Simulation summary

We ran DFT-HSE06 on monoclinic Ba3B6O13H2 (Pc) and found that its theoretical least direct gap is 6.61 eV and its theoretical band gap with spin-orbit coupling is 6.61 eV. When orthorhombic Al2YN3 (Cmc21) is calculated with DFT-HSE06, the theoretical least direct gap is 3.55 eV and the theoretical band gap with spin-orbit coupling is 3.38 eV. When rhombohedral Pt2KSe3 (R-3m) is calculated with optB86b-vdW, the theoretical least direct gap is 0.78 eV. We ran DFT-HSE06 on rhombohedral Ag2CsF6 (R-3) and found that its theoretical least direct gap is 1.29 eV and its theoretical band gap with spin-orbit coupling is 1.25 eV. We ran DFT-HSE06 on BaS3 (P-421m) and found that its theoretical least direct gap is 2.47 eV and its theoretical band gap with spin-orbit coupling is 2.45 eV. As measured, BaS3 (P-421m) has an optical gap of 2.6 eV (give or take 0.1, at room temperature, from a Tauc plot of transmittance, on a polycrystalline film). We ran DFT-r2SCAN on cubic AlIrNbLi (F-43m) and found that its theoretical least direct gap is 1.09 eV and its theoretical band gap with spin-orbit coupling is 0.26 eV. We ran DFT-HSE06 on BiCu3O2(SeO3)2Cl (Pmmn) and found that its theoretical least direct gap is 3.30 eV. We ran r2SCAN+rVV10 on monoclinic C15H7NO3 (P21) and found that its theoretical least direct gap is 1.59 eV.